First-principles data

Compound & Symmetry & Case & Functional & Remark & Computed electronic band gap [eV] & experiment \\
\hline
Sr₄GeSi & R-3m & - & hybrid DFT (HSE06) & - & 0.76 & - \\
GaS & R3m & +3% biaxial strain in the (0001) plane, other dimensions held & r2SCAN0 & - & 2.99 & GaS (3-layer polytype, R3m): band gap = 2.53 eV (nanostructure, optical) \\
Mn₃TeO₆ & R-3 & - & r2SCAN+U & - & 1.55 & band gap = 2.6 eV (powder, UV-vis diffuse reflectance) \\
intermetallic Mg₂HfPb & P4/mmm & [100]–[001] shear strain: +4.5% & DFT (LDA) & - & 0.00 & - \\
Cu₂GeS₃ & Imm2 & biaxial ε∥ = +4.5%, (100) plane & hybrid DFT (HSE06) & doubtful & 0.73 & unstrained Cu2GeS3 (Cc): band gap = 1.59 eV (exciton photoluminescence) \\
intermetallic Sr₁₁Au₄In₉ & Cmmm & - & DFT (r2SCAN) & - & 0.00 & - \\
intermetallic KLiMg₂Bi₂ & P4mm & - & r2SCANh & - & 1.22 & - \\
C₁₁H₂₀N₂O₃ & P1 & - & M06-2X & - & 8.81 & - \\
Ti2NbMo & F-43m & - & DFT (r2SCAN) & - & 0.00 & - \\
intermetallic K₄CdBi₂ & R-3m & - & hybrid DFT (HSE06) & - & 0.86 & - \\
Li8SbS6 & R-3 & - & hybrid DFT (HSE06) & - & 0.55 & - \\
lithium arsenide (LiAs) & P2₁/c & - & DFT (r2SCAN) & - & 0.72 & - \\